DFT results

GGA-PBEsol predicts that zinc blende lithium iodide (LiI) (F-43m, #216) has a mean electronic dielectric constant ε∞ of 3.290, a mean linear expansion coefficient α at 300 K of 19.57 ppm/K, an average Grüneisen parameter at 300 K of 0.789, a Cp at 300 K of 46.82 J/(mol K), a S(298.15 K) of 82.20 J/(mol K) and a directionally averaged long-wavelength refractive index of 1.814. Experiment gives LiI (Fm-3m) an electronic permittivity of 3.8 (tabulated), a linear thermal expansion coefficient of 56 10⁻⁶/K (273 to 350 K), a heat capacity of 51 J/(mol K) (298.15 K, evaluated compilation), a standard entropy of 86.78 J/(mol K) (298.15 K) and a refractive index of 1.955 (at 589.3 nm). Experiment gives LiI (rock salt, Fm-3m) a Grüneisen parameter of 2.26 (single crystal, 295 K, thermodynamic).
PET-OMAD-S (machine-learned potential) predicts that rock-salt SnAs (Fm-3m) has a mean linear expansion coefficient α at 300 K of 18.59 ppm/K, an average Grüneisen parameter at 300 K of 2.221, a Cp at 300 K of 50.58 J/(mol K) and a S(298.15 K) of 86.52 J/(mol K).
r2SCAN, harmonic, at constant volume gives FrLaO2 (P63/mmc, #194) a r2SCAN harmonic phonon heat capacity at 298 K of 91.6 J/(mol K).
GGA-PBE predicts that zinc blende SiGe (F-43m, #216) has an average Grüneisen parameter at 300 K of 0.679, a Cp at 300 K of 43.52 J/(mol K) and a S(298.15 K) of 51.74 J/(mol K).
PET-MAD, harmonic (on a structure that the potential relaxed and DFT didn't) gives Ba(OH)2·H2O (Pm, #6) a MLIP ratio of the top to the bottom of the first phonon gap (1 if gapless) of 1.08, a zero-point vibrational energy (ZPVE) from a machine-learning interatomic potential of 176.3 meV/atom, a vibrational contribution to the entropy at T = 298 K (ML potential) of 142.4 J/(mol K) and a harmonic heat capacity at 298 K by a learned potential of 114.4 J/(mol K).
GGA-PBEsol predicts that Ni2TlS2 (I4/mmm, #139) has a lowest zone-center optical phonon frequency (negative if imaginary) of 44.69 cm^-1, a mean linear expansion coefficient α at 300 K of 21.75 ppm/K, an average Grüneisen parameter at 300 K of 1.591, a Cp at 300 K of 123.10 J/(mol K) and a S(298.15 K) of 197.65 J/(mol K).
PBEsol, quasi-harmonic to first order, at constant pressure, with the electrons' part, if any predicts that KBa7 (Im-3m) has a constant-pressure heat capacity at 300 K calculated with PBEsol of 209.6 J/(mol K).
PET-OMAD-S (machine-learned potential) predicts that alpha-copper(I) gallium oxide (CuGaO2) has a mean linear expansion coefficient α at 300 K of 7.197 ppm/K, an average Grüneisen parameter at 300 K of 1.115, a Cp at 300 K of 78.60 J/(mol K) and a S(298.15 K) of 86.48 J/(mol K). In the lab, CuGaO2 (R-3m) shows a standard entropy of 83.3 J/(mol K) (298 K).